F incorporated on the S sublattice in Al5As3S3 in Pmm2 (1b (0 0.5 0.81), allowed μ_i giving the lowest defect E_form) was studied in r²SCAN with HSE06 band edges (remark: further charges may be stable), where its formation energy with the Fermi level at midgap equals 0.52 eV.

Within r2SCAN, ScRh5Al4 in P4/mmm is found to have a real part of the dielectric constant at a wavelength of 633 nm of 1.3 and an absorptive part ε_2 of the complex permittivity for 633 nm light of 16.

Within r²SCAN+rVV10 shifted to the HSE06 gap, Rb5H4At in C2/m is found to have a long-wavelength limit of the optical refractive index n_∞ of 1.66, an optical permittivity ε_opt of 2.77, a refractive index at 589 nm of 1.72, a birefringence in the long-wavelength limit of 0.024, an optical birefringence at 589 nm of 0.029 and an Abbe number (ν_d) of 17.

Within r²SCAN+rVV10, hexagonal SrNiO3 in P63/mmc (-3% uniaxial strain along [1-100]) (remark: doubtful) is found to have a m_e* of 1.29 m0.

Within r2SCAN, ScTi2N2 in Immm is found to have a ρλ along the worst axis of 13.8 ×10⁻¹⁶ Ω m².

Within HSE06, BaSrGeS4 in P2_1/m is found to have an optical permittivity ε_opt of 4.51, a refraction index of 2.12, a Δn of 0.029, an optical reflectivity at photon energies below E_g of 0.129 and an electronic part of the polarisability (α_el) of 23.6 Å³ per formula unit.

The (11-22) surface of Ac in P6_3/mmc was studied in r2SCAN, where its specific surface energy equals 0.72 J/m2.

Within r²SCAN+D3(BJ), a sheet of BiSbSe3 in Pmn21 (2 layers) is found to have an energy of cleavage of 0.42 J/m2.

CdCON2H4Cl2 in P-1 was studied in r²SCAN+rVV10, where its N 2p electron count per atom (filled states) equals 4.2, its VBM-referenced center of mass of the occupied N 2p partial DOS equals -4.56 eV, its H 1s electron count per atom (filled states) equals 0.5, its VBM-referenced center of mass of the occupied H 1s partial DOS equals -7.05 eV, its Cl 3p electron count per atom (filled states) equals 5.7 and its VBM-referenced center of mass of the occupied Cl 3p partial DOS equals -1.74 eV.

Cd2SiTe4 in I-42m was studied in r²SCAN+rVV10, where its ab-plane hole mass equals 0.91 m0 and its hole effective mass along c equals 0.50 m0.

Within r²SCAN and r²SCAN+rVV10, Ba5CaTe6 in C2/m is found to have a static dielectric constant of 11.8.

Experiment gives CdO (Fm-3m) a bulk modulus of 147 GPa (powder, high-pressure X-ray diffraction). wurtzite CdO in P63mc was studied in r2SCAN, where its bulk modulus equals 100 GPa.